{"compound": "AlCuPt", "space_group": "P-3m1", "method": "HSE", "remark": "doubtful: it includes the strain energy of another functional's geometry", "formation energy [eV per atom]": -0.76}
{"compound": "La2PtCuAs2O2", "space_group": "P-4m2", "method": "r²SCAN", "formation energy [eV per atom]": -2.00}
{"compound": "1T-titanium disulphide", "method": "HSE", "formation energy [eV per atom]": -1.45, "experiment": "formation enthalpy -426.9 kJ/mol (powder, combustion calorimetry)"}
{"compound": "C4H10TeS2Br4", "space_group": "P1", "method": "r²SCAN+rVV10", "formation energy [eV per atom]": -0.23}
{"compound": "Mo4InGeC2", "space_group": "P-6m2", "method": "optPBE-vdW", "formation energy [eV per atom]": -0.06}
{"compound": "AlNi4Y", "space_group": "Cmmm", "method": "LDA", "formation energy [eV per atom]": -0.55}
{"compound": "B2N3Th3", "space_group": "Cmmm", "method": "r²SCAN", "formation energy [eV per atom]": -1.42}
{"compound": "NbO3Sr", "space_group": "Cmcm", "method": "r²SCAN", "formation energy [eV per atom]": -3.01}
{"compound": "Pd2Te", "space_group": "Pnma", "method": "r²SCAN", "formation energy [eV per atom]": -0.31}
{"compound": "ordered Ba0.25Sr0.75CaSn", "space_group": "Pm", "method": "WC", "remark": "doubtful: it includes the strain energy of another functional's geometry", "formation energy [eV per atom]": -0.72}
{"compound": "Pd7Sn3", "space_group": "C2/m", "method": "r²SCAN", "formation energy [eV per atom]": -0.48}
{"compound": "manganese metatitanate-I", "method": "r²SCAN", "formation energy [eV per atom]": -2.83, "experiment": "formation enthalpy -1359 kJ/mol, or -2.817 eV/atom (hexagonal, 298 K)"}
{"compound": "C10H11CdNO8", "space_group": "P-1", "method": "r²SCAN+rVV10", "formation energy [eV per atom]": -0.66}
{"compound": "As5Ga6N2Sb", "space_group": "Cm", "method": "mBEEF", "remark": "doubtful: it includes the strain energy of another functional's geometry", "formation energy [eV per atom]": -0.10}
{"compound": "BaMgIn2Ga2", "space_group": "P-3m1", "method": "r²SCAN", "formation energy [eV per atom]": -0.35}
{"compound": "BeIr2Pt6Si3", "space_group": "R3m", "method": "r²SCAN", "formation energy [eV per atom]": -0.72}
{"compound": "2H-carborundum", "space_group": "P63mc", "method": "r²SCAN", "formation energy [eV per atom]": -0.29, "experiment": "SiC (phase not stated): formation enthalpy -15 kcal/mol (298 K)"}
{"compound": "B2MoZr", "space_group": "Amm2", "method": "r²SCAN", "formation energy [eV per atom]": -0.72}
{"compound": "BBe2F2KO3", "space_group": "R32", "system": "relaxed from the R32 structure", "method": "GGA-PBEsol", "formation energy [eV per atom]": -2.88}
{"compound": "EuO4U", "space_group": "R-3m", "method": "r²SCAN", "formation energy [eV per atom]": -3.56}
{"compound": "B5C6N5", "space_group": "Cm", "method": "r²SCAN+rVV10", "formation energy [eV per atom]": -0.85}
{"compound": "Ga13O6Se9", "space_group": "C2", "method": "r²SCAN", "formation energy [eV per atom]": -1.13}
{"compound": "NbSe3 (niobium triselenide)", "space_group": "P21/m", "method": "r²SCAN+rVV10", "formation energy [eV per atom]": -0.80}
{"compound": "NaAgPuCl6", "space_group": "P-31c", "method": "r²SCAN+U", "formation energy [eV per atom]": -1.74}